| crystal | space group | measured | method | result |
|---|---|---|---|---|
| MgCo4O8 | R3m, No. 160 | - | HSE06 | theoretical minimum direct band gap 1.92 eV |
| stannite-type Cu2HgSnS4 | - | band gap 0.83 eV (powder, UV/Vis/NIR diffuse reflectance), optical gap 0.9 eV (at an unstated temperature) | HSE06 | theoretical minimum direct band gap 0.69 eV; theoretical E_gap with SO coupling 0.69 eV; theoretical direct band gap with SOC 0.69 eV |
| C15H23NO | C2 | - | HSE06 | theoretical minimum direct band gap 5.13 eV; theoretical E_gap with SO coupling 5.09 eV |
| Rb4Ge(P2S6)2 | C2/c, No. 15 | - | r²SCAN+D4 | theoretical minimum direct band gap 2.53 eV |
| RbTl2CdF5 | Immm, No. 71 | - | HSE06 | theoretical minimum direct band gap 4.47 eV; theoretical E_gap with SO coupling 4.33 eV; theoretical direct band gap with SOC 4.33 eV |
| Ba(AsF3)(AsF6)2 | P212121, No. 19 | - | HSE06 | theoretical minimum direct band gap 7.09 eV; theoretical E_gap with SO coupling 7.09 eV |
| BiCuTe2 | P3m1 | - | HSE06 | theoretical minimum direct band gap 1.06 eV; theoretical E_gap with SO coupling 0.00 eV |
| Ag2CuHgF6 | P21/c | - | r²SCAN+U | theoretical minimum direct band gap 1.18 eV; theoretical E_gap with SO coupling 1.05 eV |